Computed values

Compound & Symmetry & System & Method & Remark & Result & lab value \\
\hline
V3SBr6Cl & Cm & - & r2SCAN+U+rVV10 & - & valence-band hole effective mass at an angle of 21° to c 4.2 mₑ; hole eff. mass (4° from [101]) 6.1 mₑ; hole effective mass along b 11 mₑ & - \\
Ir2Rh9Pt & P4/mmm & Au substituting for Pt, 1 in 4 & HSE06 & - & density of states within about 0.4 eV of the Fermi energy 0.917 states/eV per atom & - \\
SrPd2P4 & I4/mmm & - & OFR2 & - & volume per atom 19.2 Å3/atom & - \\
KCuHF6 & P1 & - & r²SCAN & - & formation energy -1.81 eV per atom & - \\
F-43m BP(111)B on Fm-3m UN2(111) & - & - & r2SCAN+rVV10 with HSE06 band edges & - & valence band lineup (BP measured from UN2) 0.11 eV; conduction band lineup (BP measured from UN2) 0.72 eV & - \\
GaSb(110) on CsICl2(10-11) & - & - & r2SCAN+rVV10 with HSE06 band edges & - & valence band lineup (GaSb measured from CsICl2) 2.61 eV; conduction band lineup (GaSb measured from CsICl2) 0.02 eV & - \\
SrLaMgRuO6 & Pc & - & r2SCAN and HSE06 & - & clamped-ion dielectric permittivity ε(∞) 4.87; lattice contribution to the static dielectric constant 16.6; optical refractive index 2.21; double refraction 0.023; optical reflectivity at photon energies below Eg 0.141; electronic polarizability 16.5 Å³ per formula unit & - \\
LiCu3MnTe4 & P-43m & - & r²SCAN & - & Mn-projected spin moment magnitude from a calculation with spin-orbit coupling 3.88 μB; total spin magnetic moment with spin-orbit coupling 3.32 μB per formula unit & - \\
hexagonal perovskite Ba3Cr2WO9 & - & (10-10) facet, outermost layer 2 O, subsurface Ba2Cr2O2 & r2SCAN+U & - & on-site magnetic moment μ of the outermost Cr atoms 2.22 μB & - \\
CaIn6Te10 & C2 & - & r2SCAN+rVV10 & - & hole eff. mass (22° from [101]) 0.42 mₑ; hole effective mass along [10−1] 2.4 mₑ; hole effective mass along b 2.8 mₑ & - \\
pentatitanium trisilicide (Ti5Si3) & I4/mcm & - & r²SCAN & - & elastic modulus c11 310 GPa; elastic modulus c12 56.9 GPa; elastic modulus c13 91.1 GPa; elastic modulus c33 193 GPa; elastic modulus c44 90.1 GPa; elastic modulus c66 103 GPa & - \\
GdSc4Fe5 & P4/m & double counting: fixed, bands: r2scan, kelvin: 600 & r2SCAN+DMFT at 600 K with a fixed double counting & - & DMFT magnetic-ion character of the band-edge states (lesser of the two edge values, 0 if there is no gap or a broad band defines it) 0.00 % & - \\
Zn4SSeTe2 & I-4 & - & Stillinger-Weber (force field) & - & c44 41.62 GPa; VRH Poisson's ratio 0.322; longitudinal sound velocity vl (polycrystalline) 4.926 km s⁻¹; polycrystalline transverse sound velocity 2.524 km s⁻¹; ΘD (elastic) 288.4 K & - \\
KPr(SO4)2 & P-1 & - & r2SCAN shifted to the HSE06 gap & 4f levels left out & direct absorption onset at α = 1 μm⁻¹ 7.56 eV; computed absorption threshold measured from the band-gap energy 0.09 eV; direct absorption onset at α = 10 μm⁻¹ 7.80 eV; optical absorption coefficient for vertical transitions at a wavelength of 589 nm 0.00 per μm; ideal solar cell efficiency for a 0.5 μm thick absorber with direct absorption only 0.0 % & - \\
Pb2Sn2SeTe3 & R3m & - & HSE12s+SOC & doubtful: the gap is so narrow that the bands may be crossed or inverted & computed lowest direct bandgap 0.103 eV & - \\
BaBi2O6 & Fddd & (010) facet, 8.1 Å thick & optPBE-vdW & - & surface electron affinity (EA) 5.18 eV & - \\
Ta3V2Ru & P4/mmm & - & r²SCAN & - & L* 79; CIELAB a* 2; CIELAB yellow-blue coordinate b* 3; CIELAB chroma 4 & - \\
cadmium diphosphide (CdP2) & Pna21 & - & r²SCAN & - & harmonic mean of the directional hole effective masses 0.559 mₑ & - \\
BaCaMo2O8 & I-4 & - & PBEsol & - & polycrystalline transverse sound velocity 2.418 km s⁻¹; ΘD (elastic) 330.2 K & - \\
Y2NbPt4Ge3 & P-4m2 & - & r²SCAN & - & volume-normalised absorption cross-section of a small spherical particle in water over 400–700 nm 12 μm²/μm³; volume-normalised absorption cross-section of a small spherical particle in water over 700–1350 nm 5.8 μm²/μm³ & - \\
Y4Ir2Cu & R-3m & - & r²SCAN & - & Y 4d contribution to N(EF) in states per eV per Y atom 0.73; Ir 5d contribution to N(EF) in states per eV per Ir atom 0.19; Cu 3d contribution to N(EF) in states per eV per Cu atom 0.12 & - \\
zinc-blende HgSe & F-43m & - & N12 & without LO-TO splitting & highest phonon wavenumber at q = 0 (without LO–TO splitting) 117 cm^-1 & highest zone-centre phonon 133 cm⁻¹ (90 K, Raman scattering) \\
PrNbO4(010)/Mg2Si(111) & - & - & r2SCAN+rVV10 & - & work of separation 0.80 J/m2; shortest film–substrate distance 2.01 Å; interface dipole Δ -0.18 eV & - \\
LiCe(CN2)2 & P21/m & - & r²SCAN & - & total magnetic moment per atom 0.00 μB/atom & - \\